First-principles data

| compound | space group | system | theory | result | experiment |
|---|---|---|---|---|---|
| Li2Ni3CuGe2 | P-4m2, No. 115 | - | r²SCAN | ρ_calc 7.27 g/cm3; cohesive energy Ec 3.87 eV atom⁻¹; Fermi-level density of states 0.49 per eV per atom | - |
| Ba5Sb2Te5F6 | Cm, No. 8 | scheme: MBD-FI, parts: layers | the tool for HSE06 with many-body dispersion | exfoliation energy E_exf at the HSE06 level with no vdW term 5.5 meV Å⁻² | - |
| BaSiB2O6 | P32 | - | r²SCAN | theoretical Eg^dir 6.74 eV | - |
| GaBP2 | P-4m2, No. 115 | (001) biaxial strain, ε = -1% | GGA-PBEsol | a-axis lattice constant 3.436 angstrom; c lattice constant 5.164 angstrom; ρ_calc 3.881 g/cm3; mean nearest-neighbour distance 2.092 angstrom; shortest bond length from P to its first coordination sphere 2.027 angstrom; first-shell P bond distance (max.) 2.284 angstrom | - |
| TaGa2 | P6/mmm, No. 191 | - | PET-OMAD-S (machine-learned potential) | average volume per atom 16 Å³/atom | - |
| wurtzite GaN | P63mc | -2.25% biaxial strain in the (0001) plane | Tersoff (force field) | average volume per atom 11 Å³/atom | unstrained GaN (P63mc): volume = 11.52 Å³/atom (diffraction) |
| NaPtH3 | Pm-3m, No. 221 | - | r²SCAN | ρ_calc 7.90 g/cm3; energy relative to competing phases 21 meV per atom; cohesive energy Ec 3.12 eV atom⁻¹; Fermi-level density of states 0.11 per eV per atom | - |
| spinel NiFeAlO4 | Imma, No. 74 | - | r²SCAN+U | ρ_calc 4.91 g/cm3; energy relative to competing phases 48 meV per atom | NiFeAlO4 (spinel, Fd-3m): density = 5 g/cm³ (X-ray) |